Computed values

According to PBEsol+DMFT at 600 K with a fixed double counting, the titanium chromium cobalt arsenide Ti2CrCoAs2 (P21/m, monoclinic) (double counting: fixed, bands: pbesol, kelvin: 600) has a magnetic-ion contribution to the states at the poorer edge of the DMFT gap (0 if there is no gap or a wide band sets it) of 0.00 %.

According to r²SCAN, the calcium zinc germanide CaZn4Ge2 (P2/m, monoclinic) has a real dielectric function ε_1(633 nm) of 6.4 and an imaginary part of the dielectric function at 633 nm of 26.

According to r²SCAN+rVV10 with HSE06 band edges, a hexagonal Tm(0001) contact to rhombohedral GaF3(0001) (remark: this method failed a lab check: a barrier's change between two metals on one substrate; 4f levels left out) has a hole Schottky barrier of 7.57 eV.

At the r²SCAN level, AlAs3CsH5O12 (Cc, monoclinic) shows a formation energy per atom of -1.6 eV per atom.

According to GGA-PBEsol, GdAgS2 (I41md) has a magnetic moment of 1.8 μB per atom.

According to r²SCAN+U+rVV10, Ba2VBr6 (P21/c) has an absolute value of the nuclear quadrupole coupling constant of vanadium of 1.57 MHz and a V NQR frequency ν_NQR (highest line) of 0.305 MHz.

According to r²SCAN, zircon-type dysprosium vanadate has a V/N of 13 Å3/atom. When it is measured, the volume is 13.42 Å³/atom (diffraction).

According to GGA-PBEsol, a neutral Yb vacancy in YbRh2 (Fd-3m) (24-atom cell) has an electron spin polarization in an energy window around E_F of -31.72 % and a max. atomic spin moment m_s of 0.321 Bohr magnetons.

According to r²SCAN, Y12Cu5Sn (Immm) has a volumetric mass density of 5.34 g/cc, an E_compound − E_competing phases of 18 meV/atom, an energy of cohesion of 4.26 eV per atom and a total density of states (TDOS) at E_F of 0.79 per eV per atom.

At the derived from AMSET without the carriers' screening of phonons (r²SCAN's bands fitted to HSE06's, with spin-orbit coupling), and from the phonons' Boltzmann equation (r²SCAN) level, the zinc gold indium telluride Zn2AuInTe4 (I-42m, tetragonal) (temperature: 600, bands: hse06, carriers: holes, doping: 19) shows a dimensionless figure of merit at 600 K, optimized over hole concentration, with the phonon thermal conductivity scaled from 300 K of 1.11.

According to r²SCAN, SrHAsO4·H2O (Pbca, orthorhombic) has a bulk modulus of 56 GPa.

At the vdW-DF-cx level, A15 AuNb3 shows a formation energy per atom of -0.1 eV per atom.

According to r²SCAN, the thallium lanthanum sulfide TlLa5S8 (I-4, tetragonal) has an electron eff. mass (ab plane) of 1.1 m0 and an electron effective mass m_e* along the c direction of 1.3 m0.

According to r²SCAN, the mercury thallium antimonide Hg2Tl6Sb (P-62m, hexagonal) has an antimony 5s occupation number per atom of 1.6, an occupied Sb 5s band center relative to the Fermi level of -8.97 eV, an antimony 5p occupation number per atom of 3.3 and an occupied Sb 5p band center relative to the Fermi level of -2.72 eV.

At the HSE06 level, hydrogen interstitial migration in θ-aluminum oxide (charge state +1) (remark: this method missed its lab check) shows an activation energy for migration along [0 1 0] of 0.35 eV.

According to r²SCAN with HSE06 band edges, interstitial Si in high-temperature clinoenstatite (MgSiO3) (C2/c) (in the growth that favours it most) (remark: further charges may be stable) has a formation energy E_f of the defect with charge +3 for a Fermi level at the top of the valence band of -4.82 eV, a formation energy E_f of the defect with charge +2 for a Fermi level at the top of the valence band of -2.42 eV, a formation energy E_f of the defect with charge +1 for a Fermi level at the top of the valence band of 2.13 eV and a formation energy E_f of the defect with charge 0 for a Fermi level at the top of the valence band of 6.26 eV.